DFT results

[DFT (r2SCAN)] SrMgPd (P-62m): magnitude of e²qQ/h at the Mg site = 3.19 MHz, maximum magnesium nuclear quadrupole resonance (NQR) frequency = 0.895 MHz
[a hybrid's calculation of manganese's light (HSE06 ΔSCF on r2SCAN+U's structure, scaled to measurement)] Ca4Ta2O9 (P21/c), ion: Mn2+: Mn²⁺ emission energy = 1.89 eV